Within r2SCAN meta-GGA, BiCu3O6 (Cmmm) is found to have a distance to the convex hull of 95 meV/atom, a cohesion energy of 3.82 eV per atom, an electronic DOS g(EF) of 0.24 per eV per atom, a bare electronic specific heat coefficient γ of 5.7 mJ/(mol K²), a mass per unit volume of 7.36 g/cm³ and a SOC-corrected formation energy of -0.670 eV per atom. Within PET-OMAD-S (machine-learned potential), Ca6Mg2O (Fm-3m) is found to have a lowest q = 0 optical phonon frequency ν_opt (minus sign if imaginary) of 53.10 cm-1, an isotropically averaged linear thermal expansion coefficient (TEC) at 300 K of 20.91 ×10⁻⁶ K⁻¹, an overall Grueneisen parameter (T = 300 K) of 1.265, an isobaric heat capacity at 300 K of 218.61 J/(mol K) and a standard entropy at 298.15 K of 312.21 J/(mol K). Within r2SCAN meta-GGA, Ta₄GeC₂Sb (P6̄m2, No. 187) is found to have a distance to the convex hull of 104 meV/atom, a cohesion energy of 7.12 eV per atom, an electronic DOS g(EF) of 0.42 per eV per atom, a bare electronic specific heat coefficient γ of 7.92 mJ/(mol K²), a mass per unit volume of 13.08 g/cm³ and a SOC-corrected formation energy of -0.431 eV per atom. TiIrCo₄ (F4̄3m, No. 216) (uniaxial [001] strain of -1.2%) was studied in PBEsol+DMFT, where its electronic heat capacity coefficient equals 85.80 mJ/(mol K²). Within r2SCAN+rVV10, HfO₂-Y₂O₃-SiO₂ glass (20.5 mol% Y₂O₃ and 7.2 mol% SiO₂, balance HfO₂) (remark: a learned potential made the glass) is found to have a vibrational entropy S_vib at 300 K of 2.45 k_B per atom and a zero-point energy of 67.0 meV/atom. Ti₄Mo₂Al₃C₃ (C2/c, No. 15) was studied in r2SCAN meta-GGA, where its distance to the convex hull equals 53 meV/atom, its cohesion energy equals 5.96 eV per atom, its electronic DOS g(EF) equals 0.34 per eV per atom, its bare electronic specific heat coefficient γ equals 9.6 mJ/(mol K²) and its mass per unit volume equals 5.15 g/cm³. Rb₃TlIn₂O₆ (C2/m, No. 12) was studied in r2SCAN meta-GGA, where its isochoric molar heat capacity at 50 K equals 71 J/(mol K), its isochoric molar heat capacity at 100 K equals 144 J/(mol K), its isochoric molar heat capacity at 200 K equals 228 J/(mol K), its isochoric molar heat capacity at 298 K equals 262 J/(mol K), its isochoric molar heat capacity at 600 K equals 289 J/(mol K) and its isochoric molar heat capacity at 1000 K equals 295 J/(mol K). Ti₂FeB₂ (P4/mbm, No. 127) was studied in r2SCAN meta-GGA, where its distance to the convex hull equals 16 meV/atom, its cohesion energy equals 6.03 eV per atom, its electronic DOS g(EF) equals 0.38 per eV per atom, its bare electronic specific heat coefficient γ equals 4.45 mJ/(mol K²) and its mass per unit volume equals 5.61 g/cm³. Within r2SCAN meta-GGA, Ni₁₃Pt₃ (Amm2, No. 38) is found to have a distance to the convex hull of 23 meV/atom, a cohesion energy of 4.89 eV per atom, an electronic DOS g(EF) of 1.24 per eV per atom, a bare electronic specific heat coefficient γ of 46.9 mJ/(mol K²), a mass per unit volume of 12.08 g/cm³ and a SOC-corrected formation energy of -0.042 eV per atom. TcH₃C₂O₂Cl₂ (P1̄, No. 2) was studied in r2SCAN+rVV10, where its phonon entropy at 50 K equals 21 J/(mol K), its phonon entropy at 100 K equals 56 J/(mol K), its phonon entropy at 200 K equals 120 J/(mol K), its phonon entropy at 298 K equals 171 J/(mol K), its phonon entropy at 600 K equals 283 J/(mol K) and its phonon entropy at 1000 K equals 385 J/(mol K). VCo₇ (P6̄m2, No. 187) was studied in PBEsol+DMFT, where its electronic heat capacity coefficient equals 59.912 mJ/(mol K²). Within r2SCAN meta-GGA, YAg₄ (I4/m, No. 87) is found to have a distance to the convex hull of 15 meV/atom, a cohesion energy of 3.33 eV per atom, an electronic DOS g(EF) of 0.36 per eV per atom, a bare electronic specific heat coefficient γ of 4.20 mJ/(mol K²) and a mass per unit volume of 8.96 g/cm³. Within PBEsol+DMFT, VMoO₂ (R3̄m, No. 166) is found to have an electronic heat capacity coefficient of 8.832 mJ/(mol K²). TeS (P1, No. 1) was studied in r2SCAN+rVV10, where its isochoric molar heat capacity at 50 K equals 20.6 J/(mol K), its isochoric molar heat capacity at 100 K equals 33.8 J/(mol K), its isochoric molar heat capacity at 200 K equals 43.8 J/(mol K), its isochoric molar heat capacity at 298 K equals 46.8 J/(mol K), its isochoric molar heat capacity at 600 K equals 49.0 J/(mol K) and its isochoric molar heat capacity at 1000 K equals 49.6 J/(mol K). Gd₃Tl₅ (Cmcm, No. 63) was studied in r2SCAN meta-GGA, where its distance to the convex hull equals 0.0 meV/atom, its cohesion energy equals 3.21 eV per atom, its electronic DOS g(EF) equals 0.53 per eV per atom, its bare electronic specific heat coefficient γ equals 10.00 mJ/(mol K²), its mass per unit volume equals 11.4 g/cm³ and its SOC-corrected formation energy equals -0.457 eV per atom. Within r2SCAN meta-GGA, Ru₂Ga₁₃ (P1̄, No. 2) is found to have a distance to the convex hull of 85 meV/atom, a cohesion energy of 3.43 eV per atom, an electronic DOS g(EF) of 0.25 per eV per atom, a bare electronic specific heat coefficient γ of 8.7 mJ/(mol K²) and a mass per unit volume of 7.36 g/cm³. TiAuIn (F4̄3m, No. 216) was studied in r2SCAN meta-GGA, where its lowest q = 0 optical phonon frequency ν_opt (minus sign if imaginary) equals 165.4 cm-1, its isotropically averaged linear thermal expansion coefficient (TEC) at 300 K equals 8.947 ×10⁻⁶ K⁻¹, its overall Grueneisen parameter (T = 300 K) equals 1.674, its isobaric heat capacity at 300 K equals 72.12 J/(mol K) and its standard entropy at 298.15 K equals 107.55 J/(mol K). Within PBEsol+DMFT, YNiZn₃ (P2₁/m, No. 11) is found to have an electronic heat capacity coefficient of 8.010 mJ/(mol K²). Ti₁₀VSb₅ (I422, No. 97) was studied in r2SCAN meta-GGA, where its distance to the convex hull equals 3 meV/atom, its cohesion energy equals 4.53 eV per atom, its electronic DOS g(EF) equals 0.80 per eV per atom, its bare electronic specific heat coefficient γ equals 30.2 mJ/(mol K²), its mass per unit volume equals 6.49 g/cm³ and its SOC-corrected formation energy equals -0.512 eV per atom. MoS₂ (R3̄m, No. 166) was studied in PBEsol+DMFT, where its electronic heat capacity coefficient equals 2.907 mJ/(mol K²). Within r2SCAN+rVV10, Ta₂O₅-SiO₂-Al₂O₃-La₂O₃ glass (41.5 mol% Ta₂O₅, 6.2 mol% Al₂O₃ and 6.2 mol% La₂O₃, balance SiO₂) (remark: a learned potential made the glass) is found to have a vibrational entropy S_vib at 300 K of 2.25 k_B per atom and a zero-point energy of 81.2 meV/atom. Within r2SCAN meta-GGA, CuCrS₂ (R3m, No. 160) is found to have a phonon entropy at 50 K of 10.4 J/(mol K), a phonon entropy at 100 K of 33.6 J/(mol K), a phonon entropy at 200 K of 78.8 J/(mol K), a phonon entropy at 298 K of 112.4 J/(mol K), a phonon entropy at 600 K of 178.4 J/(mol K) and a phonon entropy at 1000 K of 228.4 J/(mol K). CrNi₂Pd (P4/mmm, No. 123) was studied in r2SCAN meta-GGA, where its distance to the convex hull equals 86 meV/atom, its cohesion energy equals 4.21 eV per atom, its electronic DOS g(EF) equals 0.92 per eV per atom, its bare electronic specific heat coefficient γ equals 8.64 mJ/(mol K²) and its mass per unit volume equals 9.24 g/cm³. half-Heusler TiNiGe (F-43m) was studied in PET-OMAD-S (machine-learned potential), where its isotropically averaged linear thermal expansion coefficient (TEC) at 300 K equals 8.696 ×10⁻⁶ K⁻¹, its overall Grueneisen parameter (T = 300 K) equals 1.495, its isobaric heat capacity at 300 K equals 68.67 J/(mol K) and its standard entropy at 298.15 K equals 78.39 J/(mol K). Sc₄ZnC₂Sb (P6̄m2, No. 187) was studied in r2SCAN meta-GGA, where its distance to the convex hull equals 99 meV/atom, its cohesion energy equals 5.07 eV per atom, its electronic DOS g(EF) equals 0.37 per eV per atom, its bare electronic specific heat coefficient γ equals 7.04 mJ/(mol K²), its mass per unit volume equals 4.63 g/cm³ and its SOC-corrected formation energy equals -0.654 eV per atom. Within r2SCAN meta-GGA, Sr₃Ca₂Au (Immm, No. 71) is found to have a distance to the convex hull of 69 meV/atom, a cohesion energy of 2.42 eV per atom, an electronic DOS g(EF) of 0.78 per eV per atom, a bare electronic specific heat coefficient γ of 11.10 mJ/(mol K²), a mass per unit volume of 3.30 g/cm³ and a SOC-corrected formation energy of -0.259 eV per atom. PtAl₂ (Pnma, No. 62) was studied in r2SCAN meta-GGA, where its distance to the convex hull equals 102 meV/atom, its cohesion energy equals 5.15 eV per atom, its electronic DOS g(EF) equals 0.27 per eV per atom, its bare electronic specific heat coefficient γ equals 1.92 mJ/(mol K²), its mass per unit volume equals 8.93 g/cm³ and its SOC-corrected formation energy equals -0.854 eV per atom. Measurements on PtAl2 (Fm-3m) find a formation enthalpy of -252 kJ/mol (quoted from the de Boer and Pretorius compilations). Measurements on PtAl2 (Fm-3m) find a density of 7.963 g/cm³ (X-ray). Within r2SCAN meta-GGA, SrY₂Al₉ (R3̄m, No. 166) is found to have a distance to the convex hull of 43 meV/atom, a cohesion energy of 3.90 eV per atom, an electronic DOS g(EF) of 0.36 per eV per atom, a bare electronic specific heat coefficient γ of 10.1 mJ/(mol K²) and a mass per unit volume of 3.48 g/cm³. Within r2SCAN meta-GGA, ScHfCu₂Ge₂ (P3m1, No. 156) is found to have a distance to the convex hull of 50 meV/atom, a cohesion energy of 4.90 eV per atom, an electronic DOS g(EF) of 0.38 per eV per atom, a bare electronic specific heat coefficient γ of 5.34 mJ/(mol K²), a mass per unit volume of 8.55 g/cm³ and a SOC-corrected formation energy of -0.576 eV per atom. Within r2SCAN meta-GGA, CoNb3Te6 (P6322) is found to have a distance to the convex hull of 62 meV/atom, a cohesion energy of 4.21 eV per atom, an electronic DOS g(EF) of 0.45 per eV per atom, a bare electronic specific heat coefficient γ of 10.6 mJ/(mol K²), a mass per unit volume of 7.45 g/cm³ and a SOC-corrected formation energy of -0.443 eV per atom. Within r2SCAN+U, CaV2O5 (Pmmn) is found to have a V(300 K) of 12.67 A^3/atom, a ρ(300 K) of 3.64 g/cm³, a bulk modulus without zero-point or thermal effects of 70 GPa, an inverse compressibility at 0 K of 69 GPa, an inverse compressibility at 300 K of 68 GPa and a Cp(300 K) of 148.8 J/(mol K). Within r2SCAN meta-GGA, FeNiRhZn (F4̄3m, No. 216) is found to have a distance to the convex hull of 26 meV/atom, a cohesion energy of 4.32 eV per atom, an electronic DOS g(EF) of 0.75 per eV per atom, a bare electronic specific heat coefficient γ of 7.12 mJ/(mol K²) and a mass per unit volume of 9.38 g/cm³.